Task: estimate the DFT-r2SCAN result for ε-VO(PO4) (Cc).
Answer: volume per atom 11.7 Å^3/atom
As measured, VO(PO4) (Pnma) has a volume of 11.87 Å³/atom (diffraction).

Q: What does DFT-HSE06 give for a strontium monovacancy in SrSnO3 (Cmcm) (remark: further charges may be stable)?
A: The transition level ε(+2/0) measured down from the CBM is 3.21 eV, the acceptor ionization energy (0/−1) is 1.22 eV, the transition level ε(0/−1) measured down from the CBM is 2.91 eV, the transition level ε(−1/−2) measured from the VBM is 1.34 eV and the transition level ε(−1/−2) measured down from the CBM is 2.79 eV.